What is the electron affinity of Ta? It is 32 kJ/mol. The element W has an electron affinity of 79 kJ/mol. The electron affinity of the Re atom is 5.8 kJ/mol. The electron affinity of the Os atom is 104 kJ/mol. Ir has an electron affinity of 151 kJ/mol. The electron affinity of Pt is 205 kJ/mol.